Values from experiment

compound & method & unit cell volume \\
\hline
TiSnNi (MgAgAs type (half-Heusler), F-43m, 12 atoms per cell) & experiment & 208.2 Å³, or 17.35 Å³ per atom \\
EuNiGe3 (BaNiSn3 type, I4mm, Z = 2, polycrystal) & experiment & 186.1 Å³, or 18.61 Å³ per atom \\
AgRuF7 (P21/c, 36 atoms per cell, diffraction) & experiment & 518.9 Å³, or 14.41 Å³ per atom \\
InSb (F-43m, 8 atoms per cell) & experiment & 269.6 Å³, or 33.70 Å³ per atom \\